{"formula": "K3NaCr2O8 (P-3m1, Z = 1, diffraction)", "source": "measured", "unit cell volume [Å³]": 223.6}
{"formula": "NaWO3 (E2_1 (perovskite type), Pm-3m, Z = 1)", "source": "measured", "unit cell volume [Å³]": 56.62}
{"formula": "C22H12MnO8 (P-1, 43 atoms per cell, 298 K, diffraction)", "source": "measured", "unit cell volume [Å³]": 453.3}
{"formula": "MgTe (P63mc, Z = 2, diffraction)", "source": "measured", "unit cell volume [Å³]": 132}
{"formula": "CaZn2P2 (P-3m1, Z = 1, diffraction)", "source": "measured", "unit cell volume [Å³]": 96.53}
{"formula": "VN (NaCl type, Fm-3m, Z = 4)", "source": "measured", "unit cell volume [Å³]": 70.75}
{"formula": "LiAl2Ir (Fm-3m, 16 atoms per cell, diffraction)", "source": "measured", "unit cell volume [Å³]": 216.6}
{"formula": "LiZnP (F-43m, Z = 4, powder, X-ray diffraction)", "source": "measured", "unit cell volume [Å³]": 190.2}